Computed values

DFT-PBE predicts that Pb5V2O10 [P1] has a computed band gap of 2.29 eV.
PET-OMat, quasi-harmonic to first order (on a structure that the potential relaxed and DFT didn't) gives DyTaN2 [P63/mmc, no. 194] a mean linear thermal expansion at 300 K by a learned potential of 6.1 10⁻⁶/K, a mean linear thermal expansion from 300 to 1000 K by a learned potential of 7.2 10⁻⁶/K, a mean Grüneisen parameter at 300 K by a learned potential of 1.61, a thermal expansion along a at 300 K by a learned potential of 4.9 10⁻⁶/K, a thermal expansion along b at 300 K by a learned potential of 4.9 10⁻⁶/K and a thermal expansion along c at 300 K by a learned potential of 8.4 10⁻⁶/K.
DFT-HSE06 predicts that CsZnBS3 [Ama2, no. 40] has a computed band gap of 3.67 eV.
DFT-PBEsol predicts that In2GaN3 [P-3m1, no. 164] ((0001) biaxial strain, ε = +2%) has a shear modulus (Hill average) of 58.53 GPa, a Young's modulus (Hill average) of 157.2 GPa, an elastic constant C11 of 252.5 GPa, an elastic constant C12 of 155.9 GPa and an elastic constant C13 of 83.47 GPa.
DFT-r2SCAN gives Cs2BaCeO4 [C2/m, no. 12] an electronic permittivity by r2SCAN of 3.96.
DFT-r2SCAN predicts that Y2MgH2 [I4/mmm, no. 139] has a plasma energy in r2SCAN of 3.49 eV, a resistivity at 300 K of a square wire 8 nm wide in r2SCAN of 31.6 μΩ cm, a phonon-limited resistivity at 77 K by Ziman's formula in r2SCAN of 3.66 μΩ cm, a rise of the phonon-limited resistivity with temperature at 300 K in r2SCAN of 0.385 % per K, a Drude lifetime of the electrons at 300 K in r2SCAN of 16.0 fs and a ratio of the highest to the lowest resistivity by direction in r2SCAN of 2.11.
RPBE harmonic vibrations predicts that Au3Ni/Re/Os(0001) at −2% strain, 190 °C has a M-CO stretch of atop CO of 445 cm⁻¹ and a C-O stretch of atop CO of 2032 cm⁻¹.
DFT-r2SCAN gives Sr3V2O8 [R-3m] a volume of 14.1 Å³/atom. Experiment gives it a volume of 14.10 Å³/atom (diffraction).